| Formula | Symmetry | System | Method | Remark | Result | measured |
|---|---|---|---|---|---|---|
| ordered ZnSe0.5S0.5 | P-4m2 | point defect S_Zn | DFT-HSE06 | - | donor level (+/0) above E_v 0.41 eV; donor level (+/0) below E_c 2.35 eV; acceptor level (0/−) above E_v 1.79 eV; acceptor level (0/−) below E_c 0.97 eV; double acceptor level (−/2−) above E_v 1.79 eV; double acceptor level (−/2−) below E_c 0.96 eV | - |
| BSeS | P-1 | - | r2SCAN+rVV10 | - | electron effective mass m* 2.40 mₑ | - |
| half-Heusler TiNiSn | F-43m | - | BLYP | - | bulk modulus K 110 GPa | bulk modulus = 124.9 GPa |
| Hf3Cu4Zn2 | C2/m | - | DFT-r2SCAN | - | Hf 5d partial density of states at the Fermi level per eV per Hf atom 1.13; Cu 3d partial density of states at the Fermi level per eV per Cu atom 0.12; Zn 3d partial density of states at the Fermi level per eV per Zn atom 0.016 | - |
| orthorhombic Ta3N5 | - | - | HSEsol | - | ΔE_f -1.23 eV atom⁻¹ | formation enthalpy = -849.8 kJ/mol (powder, high-temperature oxide melt drop solution calorimetry) |
| Li2PO2N | Cmc2_1 | temperature: 300 K | DFT-r2SCAN | - | third- to second-order force ratio F_3/F_2 in percent at classical thermal displacements 15; percent 4-phonon contribution to τ⁻¹ of heat-carrying phonons 5; percentage of lattice thermal conductivity from wave-like tunnelling 2 | - |
| SrCaMg2Sn2 | P-3m1 | - | DFT-r2SCAN | - | quadrupole asymmetry parameter for magnesium 0.00; size of the Mg NMR quadrupolar coupling C_Q 9.05 MHz; highest ν_NQR(Mg) 2.72 MHz; V_zz(Sn) 2.27 ×10²¹ V/m²; quadrupole asymmetry parameter for tin 0.00 | - |
| Cd2BeO3 | Cmc2_1 | vanadium dopant on a Cd site | r2SCAN with HSE06 band edges | further charges may be stable | ZPL energy for hole capture by the +2 charge state 1.19 eV; lattice relaxation energy for hole capture by the +2 charge state 0.88 eV; avg. phonon energy (h⁺ capture at q = +2) 71 meV; lower limit of the Huang-Rhys parameter for hole capture at q = +2 12.3 | - |
| In7GaP7Sb | Cm | neutral point defect Ga_In (site 4 of 7), supercell of 32 atoms | DFT-r2SCAN | - | average outward displacement of the defect's nearest neighbors -0.132 Å; displacement d_max of the most displaced host atom 0.159 Å | - |
| hcp Ni | P6_3/mmc | - | WC | - | mean density of states in a window of roughly ±0.4 eV centred on E_F 1.667 states/eV per atom; spin polarization near E_F -67.85 %; largest local spin magnetic moment μ_spin 0.639 μB | Ni (Fm-3m): ordered moment = 0.62 μB (for Ni, neutron scattering) |
| C8H6CrSe4 | P-1 | - | GW (G0W0@r2SCAN) | - | theoretical direct gap E_g,dir 2.873 eV | - |
| LaAgSe2 | P-42_1m | - | r2SCAN+rVV10 | - | density-of-states mass of conduction electrons 0.30 mₑ; effective density of states at the conduction band edge at 300 K 4.2e+18 cm⁻³; E_CB2 − E_CB1 0.62 eV; hole effective mass 0.71 mₑ; hole density-of-states effective mass 0.70 mₑ; valence band effective density of states N_v at 300 K 1.5e+19 cm⁻³ | - |
| amorphous C42H29Si29 at 2.034 g/cm³ | - | - | r2SCAN+rVV10 | a learned potential made the glass | 300 K min. thermal conductivity (Cahill-Pohl) 1.5 W/m·K; Cahill-Pohl lower limit to the thermal conductivity at high T 2.2 W/m·K; longitudinal wave velocity 8.60 km s⁻¹; shear wave velocity 5.36 km s⁻¹ | - |
| Ta2CAs | P6_3/mmc | - | DFT-r2SCAN | - | absorptive part of the interband relative permittivity at 3 eV 13; absorptive part of the interband relative permittivity at 5 eV 13 | - |
| Fe10O11 | P-1 | - | r2SCAN+U | - | mean vibrational wavenumber of the Fe sublattice 205 1/cm; mean vibrational wavenumber of the O sublattice 387 1/cm | - |
| diamond-cubic Si | - | Ge hopping between interstitial positions, q=+2 | DFT-HSE06 | In r2SCAN, at the highest saddle, a mostly empty level lies below the host's valence edge, so the defect may not quite hold this charge there; In earlier runs, with structures that HSE06 relaxed itself, its barrier was 1.39 eV, so r2SCAN's may not suit this or the later methods | migration energy barrier for 3D percolation 1.53 eV | - |
| Hg7Se6Te | R3m | pressure: 1 GPa | DFT-r2SCAN | - | relative volume variation -1.959 % | - |
| LuYIr8B8 | P-4m2 | - | DFT-r2SCAN | - | volume per atom 11.9 Å3/atom | - |
| LiBe2PH2 | P2_1/m | - | DFT-r2SCAN | - | energy separation ΔE to the next valence band 0.13 eV | - |
| MgIn2S4 | P-1 | - | r2SCAN+rVV10 | - | ΔE_hull 24 meV/atom; atomisation energy per atom 3.81 eV atom⁻¹; mass density 3.82 g cm⁻³ | MgIn2S4 (spinel, Fd-3m): density = 4.132 g/cm³ (X-ray density) |
| MgGaAlTe4 | I-4 | - | r2SCAN+rVV10 | - | volume per atom 32.0 Å3/atom | - |
| La8Ge5Bi | I-4 | point defect Sn_Ge (site 1 of 2), substituted fraction x = 1/10 | r2SCAN+SOC | - | substitution energy E_sub 0.21 eV | - |
| MgZnSeS | P3m1 | point defect Al_Mg | DD-RSH-CAM | - | donor level (+/0) above E_v 3.61 eV; donor level (+/0) below E_c 0.04 eV | - |
| Sr2RhZrO6 | Fm-3m | - | DFT-r2SCAN | - | theoretical full band gap of the gapped spin channel 2.34 eV | - |